First-principles data

formula; space group; theory; result; lab value
tetragonal AlAu6Mn; I4/mmm, No. 139; r²SCAN; "absorption cross section per unit volume of a small sphere in water from 400 to 700 nm 23 μm²/μm³; absorption cross section per unit volume of a small sphere in water from 700 to 1350 nm 3.8 μm²/μm³"; -
monoclinic CaBi2Ta2O9 (calcium bismuth tantalate); C2/m, No. 12; HSE06; theoretical E_gap 3.62 eV; -
Ba3Au4Sb4; Immm; r2SCAN+rVV10; heat of formation -0.81 eV/atom; -
Zr6CoSi2; P-62m; r²SCAN; "absorptive part of the interband relative permittivity at 3 eV 13; absorptive part of the interband relative permittivity at 5 eV 11"; -
orthorhombic Cu2Nd2O5; Pbam, No. 55; r2SCAN+U; "distance between the nearest copper and oxygen atoms 1.90 Å; distance between the nearest neodymium and oxygen atoms 2.46 Å"; -
orthorhombic AsCeRh; Pnma, No. 62; r2SCAN+D4; bulk elastic modulus 107 GPa; bulk modulus = 70 GPa (250 K, synchrotron powder XRD in a diamond anvil cell to 2.5 GPa)
monoclinic AcLi3S6Y2; C2/m, No. 12; r²SCAN; "4d-projected electron count per Y site in the occupied bands 1.7; 6d-projected electron count per Ac site in the occupied bands 1.8; 5f-projected electron count per Ac site in the occupied bands 0.5; VBM-referenced center of mass of the occupied Ac 5f partial DOS -2.51 eV; 3p-projected electron count per S site in the occupied bands 4.9; VBM-referenced center of mass of the occupied S 3p partial DOS -1.60 eV"; -
olivine-type CaGeMgO4; -; r²SCAN; "optical permittivity ε_opt 2.97; lattice contribution to the static dielectric constant 4.50; refr. index 1.72; birefringence Δn 0.040; sub-bandgap reflectance 0.071; high-frequency polarizability α∞ 8.48 Å³ per formula unit"; -
rhombohedral CdGaSSb; R3m, No. 160; r2SCAN+rVV10; "second-order elastic constant C11 99.9 GPa; second-order elastic constant C12 38.4 GPa; second-order elastic constant C13 33.7 GPa; second-order elastic constant C33 110 GPa; second-order elastic constant C44 20.5 GPa; second-order elastic constant C14 -8.3 GPa"; -
monoclinic GeSc2Te4; C2/m, No. 12; PBEsol; heat of formation -0.87 eV/atom; -
cubic Mg24Sc5; I-43m, No. 217; r²SCAN; heat of formation -0.01 eV/atom; -
monoclinic As4ScYZr2; P2/m, No. 10; r²SCAN; "intensity reflection coefficient at 450 nm 38 %; intensity reflection coefficient at 550 nm 37 %; intensity reflection coefficient at 633 nm 34 %; intensity reflection coefficient at 650 nm 34 %"; -